Computed values

a vertical MoTeSe/platinum diselenide heterostructure of monolayers was studied in r2SCAN+rVV10, where its E_bind equals 16.22 meV/Å², its interlayer spacing equals 3.442 Å and its interface dipole barrier equals -0.025 eV. P42/mnm V8N(100) on Fm-3m vanadium nitride (100) was studied in r2SCAN+rVV10, where its W_sep equals 4.70 J/m^2, its d_min (film–substrate) equals 1.90 Å and its contact potential difference equals 1.13 eV. YPt4Ag (F-43m) was studied in r2SCAN+rVV10, where its formation energy equals -0.77 eV atom⁻¹. A thin film exposing the (111) face of SrTl3 (thickness of about 8 Å, with substitution of the outermost Sr by Ca) was studied in DFT (r2SCAN), where its E_vac − E_F equals 3.48 eV. C12H21NO4 (P1) was studied in r2SCAN+rVV10, where its energy above the convex hull equals 133 meV atom⁻¹, its cohesive energy equals 4.48 eV atom⁻¹ and its density ρ equals 1.28 g/cm^3. Within r2SCAN+rVV10, BaAgAmS3 (C2/m) is found to have an avg. Bader vol. (Ag) of 21.1 Å³, an avg. Bader vol. (Ba) of 25.9 Å³, an avg. Bader vol. (Am) of 20.0 Å³ and an avg. Bader vol. (S) of 27.5 Å³. Within r2SCAN+rVV10, KTlAg2I4 (I222) is found to have an EFG tensor eigenvalue V_zz for K of 0.57 ×10²¹ V/m², a potassium electric field gradient (EFG) asymmetry parameter of 0.65, a magnitude of C_Q(K) of 0.834 MHz, a highest K NQR frequency of 0.445 MHz, an EFG tensor eigenvalue V_zz for Tl of -2.84 ×10²¹ V/m² and a thallium electric field gradient (EFG) asymmetry parameter of 0.23. Within r2SCAN + spin-orbit coupling, valence-band holes in SnP2Se3S3 (R3) (remark: The undoped crystal's own electrons and holes change the coefficient by 10 μV/K or more up to 10¹⁸ per cm³ at 900 K, and the second set's often at heavier doping and lower temperature too. Those values hang on the gap, and on giving electrons and holes the same relaxation time. r2SCAN usually makes a gap too narrow. HSE06 gives these bands a gap of 1.51 eV) is found to have a peak τ-scaled power factor σS²/τ at 300 K of 18 ×10¹⁰ W/(m K² s), a peak τ-scaled power factor σS²/τ at 600 K of 29 ×10¹⁰ W/(m K² s) and a peak τ-scaled power factor σS²/τ at 900 K of 32 ×10¹⁰ W/(m K² s). Within DFT-PBEsol, Sr2CoWO6 (Fm-3m) is found to have a density of states within about 0.2 eV of the Fermi energy of 0.424 states/eV per atom, a near-E_F spin polarization of -97.30 % and a largest local magnetic moment (spin contribution) of 2.580 μB. Experiment gives Sr2CoWO6 (P21/c) an ordered moment of 2.35 μB (powder, for Co, 4 K, neutron diffraction). Ag2PS3 (P212121) was studied in r2SCAN + spin-orbit coupling, where its valence-band spin splitting Δ_v equals 23 meV, its linear spin-splitting coefficient for holes equals 0.18 eV Å and its conduction band spin-splitting energy equals 2 meV. Within DFT (r2SCAN), MnCo2Al4 (R-3m) is found to have a formation energy of -0.41 eV atom⁻¹. Zr2SnGeTe2 (P4/nmm) was studied in DFT (r2SCAN), where its cell volume per atom equals 23.2 Å^3/atom.